First-principles data

PBEsol run on MgS (space group P63mc) finished: elastic stiffness constant C33 = 88.05 GPa, elastic stiffness constant C44 = 16.51 GPa, Hill-averaged Poisson ratio = 0.359, polycrystalline P-wave velocity = 6.300 km s⁻¹, polycrystalline transverse sound velocity = 2.954 km s⁻¹, Debye temperature from elastic constants = 350.6 K
PBEsol run on YTl (space group R-3m) finished: elastic stiffness constant C33 = 112.6 GPa, elastic stiffness constant C44 = 17.79 GPa, Hill-averaged Poisson ratio = 0.351, polycrystalline P-wave velocity = 3.105 km s⁻¹, polycrystalline transverse sound velocity = 1.486 km s⁻¹, Debye temperature from elastic constants = 167.8 K
PBEsol run on LuPd2Si2 (space group I4/mmm) finished: elastic stiffness constant C33 = 245.7 GPa, elastic stiffness constant C44 = 65.60 GPa, Hill-averaged Poisson ratio = 0.342, polycrystalline P-wave velocity = 4.902 km s⁻¹, polycrystalline transverse sound velocity = 2.403 km s⁻¹, Debye temperature from elastic constants = 317.2 K
PBEsol run on KYS2 (space group R-3m), biaxial ε∥ = +0.75%, (0001) plane finished: elastic stiffness constant C33 = 74.14 GPa, elastic stiffness constant C44 = 28.39 GPa, avg. in-plane stress (+ = tension) = 0.776 GPa, Hill-averaged Poisson ratio = 0.232, polycrystalline P-wave velocity = 5.184 km s⁻¹, polycrystalline transverse sound velocity = 3.065 km s⁻¹
PBEsol run on MgCdSe2 (space group R-3m) finished: elastic stiffness constant C33 = 113.9 GPa, elastic stiffness constant C44 = 36.34 GPa, Hill-averaged Poisson ratio = 0.273, polycrystalline P-wave velocity = 4.518 km s⁻¹, polycrystalline transverse sound velocity = 2.524 km s⁻¹, Debye temperature from elastic constants = 301.4 K
PBEsol run on NbSiC2 (space group P63mc) finished: elastic stiffness constant C33 = 394.4 GPa, elastic stiffness constant C44 = 42.23 GPa, Hill-averaged Poisson ratio = 0.321, polycrystalline P-wave velocity = 7.895 km s⁻¹, polycrystalline transverse sound velocity = 4.053 km s⁻¹, Debye temperature from elastic constants = 587.9 K
PBEsol run on Ta2VMoC2 (space group P3m1) finished: elastic stiffness constant C33 = 479.8 GPa, elastic stiffness constant C44 = 106.7 GPa, direction-averaged Drude plasma frequency = 4.075 eV, basal-plane Drude plasma energy ħω_p = 3.967 eV, Drude plasma frequency for light polarized along c = 4.285 eV, mean ρ0 × λ over crystal directions = 13.55 10⁻¹⁶ Ω m²
PBEsol run on Ag2H (space group P-3m1) finished: elastic stiffness constant C33 = 183.2 GPa, elastic stiffness constant C44 = 12.18 GPa, Hill-averaged Poisson ratio = 0.416, polycrystalline P-wave velocity = 3.891 km s⁻¹, polycrystalline transverse sound velocity = 1.479 km s⁻¹, Debye temperature from elastic constants = 218.0 K
PBEsol run on delafossite CuInO2 (space group R-3m) finished: elastic stiffness constant C33 = 336.6 GPa, elastic stiffness constant C44 = 17.56 GPa, Hill-averaged Poisson ratio = 0.376, polycrystalline P-wave velocity = 5.370 km s⁻¹, polycrystalline transverse sound velocity = 2.394 km s⁻¹, Debye temperature from elastic constants = 336.1 K
PBEsol run on Cd2ZnSe3 (space group I-4m2) finished: elastic stiffness constant C33 = 72.82 GPa, elastic stiffness constant C44 = 25.57 GPa, Hill-averaged Poisson ratio = 0.351, polycrystalline P-wave velocity = 3.806 km s⁻¹, polycrystalline transverse sound velocity = 1.822 km s⁻¹, Debye temperature from elastic constants = 205.4 K
PBEsol run on Nb2TaC3 (space group P-3m1) finished: elastic stiffness constant C33 = 560.8 GPa, elastic stiffness constant C44 = 260.0 GPa, direction-averaged Drude plasma frequency = 7.136 eV, basal-plane Drude plasma energy ħω_p = 7.169 eV, Drude plasma frequency for light polarized along c = 7.068 eV, mean ρ0 × λ over crystal directions = 7.913 10⁻¹⁶ Ω m²
LDA run on CaAl2Si2-type BaMg2As2 finished: elastic stiffness constant C33 = 97.63 GPa, elastic stiffness constant C44 = 43.52 GPa, Hill-averaged Poisson ratio = 0.215, polycrystalline P-wave velocity = 4.847 km s⁻¹, polycrystalline transverse sound velocity = 2.922 km s⁻¹, Debye temperature from elastic constants = 325.9 K
PBEsol run on wurtzite GaN (space group P63mc), -1% uniaxial strain along [0001] finished: elastic stiffness constant C33 = 385.1 GPa, elastic stiffness constant C44 = 92.49 GPa, E(ε) − E(0) = 1.471 meV per atom, Hill-averaged Poisson ratio = 0.269, polycrystalline P-wave velocity = 7.408 km s⁻¹, polycrystalline transverse sound velocity = 4.166 km s⁻¹; vs measured: unstrained GaN (P63mc): transverse speed of sound = 4.444 km/s (single crystal, average of measured single-crystal elastic constants); unstrained GaN (wurtzite, P63mc): C33 = 398 GPa, C44 = 105 GPa, Poisson's ratio = 0.23, longitudinal speed of sound = 8 km/s
PBEsol run on GeSi3 (space group P3m1), -1.5% [0001] uniaxial strain finished: elastic stiffness constant C33 = 210.2 GPa, elastic stiffness constant C44 = 45.94 GPa, E(ε) − E(0) = 2.833 meV per atom, uniaxial tensile stress (negative in compression) = -2.945 GPa, Hill-averaged Poisson ratio = 0.235, polycrystalline P-wave velocity = 7.300 km s⁻¹
PBEsol run on CaPd2P2 (space group I4/mmm) finished: elastic stiffness constant C33 = 218.0 GPa, elastic stiffness constant C44 = 61.66 GPa, Hill-averaged Poisson ratio = 0.319, polycrystalline P-wave velocity = 5.554 km s⁻¹, polycrystalline transverse sound velocity = 2.863 km s⁻¹, Debye temperature from elastic constants = 376.4 K; vs measured: Debye temperature = 278 K (single crystal, calorimetric, relaxation calorimetry)
PBEsol run on scheelite-type BaMoO4 (space group I41/a), at 12 GPa finished: elastic stiffness constant C33 = 117.3 GPa, elastic stiffness constant C44 = 30.67 GPa, Hill-averaged Poisson ratio = 0.407, polycrystalline P-wave velocity = 4.914 km s⁻¹, polycrystalline transverse sound velocity = 1.946 km s⁻¹, Debye temperature from elastic constants = 271.2 K; vs measured: BaMoO4 (I41/a) at ambient pressure: Debye temperature = 295 K (calorimetric, relaxation calorimetry at very low temperatures)